DFT-r2SCAN run on Ni (Fm-3m) finished: bare plasma frequency ωpl = 7.81 eV, √⟨v_F²⟩ = 4.61 ×10⁵ m/s, bulk resistivity × electron mean free path = 4.44 ×10⁻¹⁶ Ω m², transport spin polarisation = 15 %; vs experiment: plasma energy = 4.9 eV; Ni (Fm-3m): product of resistivity and mean free path = 18.3 10⁻¹⁶ Ω m² (film, 295 K, by Fuchs' model, Fuchs-Sondheimer fit of resistivity against thickness)
MACE-MPA-0 (machine-learned potential) run on BeBaPH (#156) finished: K0 = 49 GPa